DFT results

r2SCAN+D4 run on brunogeierite (iron orthogermanate) finished: spin moment of Fe = 3.48 μB [measured: ordered moment = 4.05 μB (for Fe, the largest amplitude of a modulated moment, at 1.8 K, by neutron diffraction, on a powder)]
r2SCANh run on orthorhombic iron ditelluride finished: spin moment of Fe = 0.00 μB